1. orthorhombic Co3Ga (space group Cmcm), constrained to the Co3Si lattice: PBEsol+DMFT long-time d-shell moment in the paramagnet (maximum over sites) 0.871 Bohr magnetons, largest instantaneous d-shell moment m_inst 1.616 Bohr magnetons, effective mass enhancement 2.093
2. orthorhombic InSiAs (space group Imm2): r²SCAN+rVV10 shifted to the HSE06 gap calculated absorption onset relative to the band gap 0.35 eV, E_onset (direct absorption, α = 10/μm) 2.19 eV, absorption coefficient at 589 nm from direct transitions 7.6 per μm, ideal solar cell efficiency for a 0.5 μm thick absorber with direct absorption only 24.3 %
3. orthorhombic BaGa2Se2S2 (space group Cccm), mobile electrons: r²SCAN with spin–orbit coupling maximum power factor divided by relaxation time at 300 K with a Seebeck coefficient magnitude of at least 100 μV/K 2.7 ×10¹⁰ W/(m K² s), maximum power factor divided by relaxation time at 600 K with a Seebeck coefficient magnitude of at least 100 μV/K 8.1 ×10¹⁰ W/(m K² s), maximum power factor divided by relaxation time at 900 K with a Seebeck coefficient magnitude of at least 100 μV/K 18 ×10¹⁰ W/(m K² s)
4. YSc2IrO8 (space group Cmmm): r2SCAN B0 167 GPa
5. α-quartz SiO2 (space group P3_221), carbon–hydrogen complex (C_Si–H_i): HSE06 (−/+) transition level above the valence band 4.95 eV, (−/+) transition level below the conduction band 2.83 eV
6. CuAu-I ordered InGaAs2 (space group P-4m2), In on Ga's site, in the growth that favours it most: r²SCAN+rVV10 with HSE06 band edges formation energy in the 0 charge state with the Fermi level at the valence band maximum -0.05 eV
7. TiPdGe (space group P-62m), +1% uniaxial strain along [1-100]: r2SCAN average Poisson strain -0.347 %
8. tetragonal K2Na2SeS (space group P4mm): r²SCAN+rVV10 energy above the convex hull 14 meV/atom, cohesive energy Ec 2.95 eV atom⁻¹, ρ 2.43 g/cc
9. hexagonal Sc2Co12Si7 (space group P-6): r2SCAN calculated bandgap 0.00 eV
10. SrAl2Cl8 (space group P2/c): r²SCAN+rVV10 elastic stiffness C11 15.5 GPa, elastic stiffness C12 5.9 GPa, elastic stiffness C13 11.4 GPa, elastic stiffness C22 41.9 GPa, elastic stiffness C23 14.3 GPa, elastic stiffness C33 34.4 GPa
11. monoclinic Rb3Tl2Br5 (space group C2/m): r²SCAN+rVV10 NN Tl–Br separation 3.33 Å, NN Rb–Br separation 3.35 Å
12. (010)-oriented orthorhombic Er2Ir3Sn5 surface (space group Cmc2_1): r2SCAN surface energy σ 1.04 J/m^2
13. orthorhombic La12Ni5In (space group Immm), nonmagnetic calculation: r2SCAN ρ 6.59 g/cc, cohesive energy Ec 4.32 eV atom⁻¹, density of states at the Fermi level 0.888 per eV per atom
14. CaLaFe2Ge4 (space group P1): r2SCAN Bader partial charge averaged over Ca sites 1.41 e, Bader partial charge averaged over La sites 1.48 e, Bader partial charge averaged over Fe sites 0.03 e, Bader partial charge averaged over Ge sites -0.74 e
15. tetragonal CsHgF2 (space group P4/mmm): r2SCAN V/N 27.5 Å3/atom
16. glassy (ZnO)0.63(In2O3)0.24(Ga2O3)0.13: r²SCAN+rVV10 (remark: a learned potential made the glass) mass density 6.05 g/cc
17. B-Ta2O5 (space group C2/c), O and Ta on each other's sites, charge: 0: r2SCAN (remark: ends as another defect, in which an exchanged atom lies far from the site that it was given) swap energy ΔE_swap for two nearby atoms 13.79 eV
18. monoclinic C8H8BrClO (space group P2_1/c): HSE06 calculated minimum direct energy gap 4.40 eV, calculated band gap in the presence of spin-orbit coupling 4.40 eV
19. Nb8Ru (space group I4/mmm): r2SCAN orbital-resolved DOS at EF for Nb 4d (eV⁻¹ per Nb atom) 0.83, orbital-resolved DOS at EF for Ru 4d (eV⁻¹ per Ru atom) 0.36
20. perovskite SrSnO3 (space group Pnma): r2SCAN lattice thermal conductivity along the a axis at 300 K from the Boltzmann transport equation with r2SCAN 4.95 W/(m·K), r2SCAN lattice thermal conductivity κL in the b direction at 300 K from the phonon Boltzmann equation 4.97 W/(m·K), lattice thermal conductivity along the c axis at 300 K (BTE, r2SCAN) 4.71 W/(m·K), thermal-conductivity-weighted median phonon mean free path at 300 K from r2SCAN BTE calculations 25.8 nm, Tr(κL)/3 of the isotopically pure material at 300 K (BTE, r2SCAN functional) 4.91 W/(m·K), fractional four-phonon contribution to the inverse lifetime of heat-carrying phonons at 300 K from Boltzmann transport theory at the r2SCAN level 11.4 % [expt.: thermal conductivity 4.5 W/(m K) (polycrystal, 295 K)]
21. tetragonal BaCuSeF (space group P4/nmm): r²SCAN+D4 ΔHf -2.25 eV atom⁻¹
22. orthorhombic PtGe2(110) with a CrSi2-type NbGe2(10-10) overlayer: r²SCAN+rVV10 work of separation 2.03 J/m^2, shortest interfacial contact distance 2.45 Å, V_CPD -0.66 eV
23. trigonal Ba3SrNb2O9 (space group P-3m1): SevenNet-0 (machine-learned potential) V/N 16.4 Å3/atom [expt.: Ba3SrNb2O9 (P63/mmc): volume 16.33 Å³/atom (diffraction)]
24. tetragonal Sr2MgRhO6 (space group I4/m): r2SCAN (remark: without LO-TO splitting) highest Γ-point phonon frequency 744 cm-1